First-principles data

At the PBEsol level, Nb3P4Ta [Cm] shows a K0 of 206 GPa. According to r2SCAN, GaLiPt2 [I4/mmm] has a K0 of 170 GPa. According to r2SCAN+U, FO2V [P3_2] has a K0 of 81 GPa. According to PBEsol, CLi [Immm] (+0.8% biaxial strain in the (001) plane) has a K0 of 42 GPa. As measured, unstrained CLi (Immm) has a bulk modulus of 39 GPa (powder, synchrotron XRD in a diamond anvil cell). According to PET-OMAD-S (machine-learned potential), LiGaSi [F-43m] has a K0 of 61 GPa. According to r2SCAN, K2LaO7Ta2 [I4/mmm] has a K0 of 107 GPa. According to r2SCAN, CuAl5 [P2/m] has a K0 of 101 GPa. At the r2SCAN level, Be4MoNb [P-3m1] shows a K0 of 180 GPa. At the PBEsol level, wurtzite AlN [P63mc] shows a K0 of 202 GPa. Measurements on it find a bulk modulus of 220 GPa (wurtzite). According to PET-OMat-S (machine-learned potential), Heusler LiNi2Ge [Fm-3m] has a K0 of 131 GPa. According to PBE, SV [P-6m2] has a K0 of 168 GPa. According to PBEsol, BiMgTl [P4/nmm] has a K0 of 32 GPa.